Formula  Space group  measured  Method  Volume [Å³ per atom]
tetrataenite (FeNi)  -  volume 11.49 Å³/atom (diffraction)  DFT (PBEsol)  10.8
Nb2Fe3Ir  R-3m  -  r2SCAN meta-GGA  14.3
Ta2Ti2Zn2CaO12  P-1, No. 2  -  HSE06 hybrid DFT  12.2
C13H9CuN3O3S2  P-1  -  r2SCAN+rVV10  10.8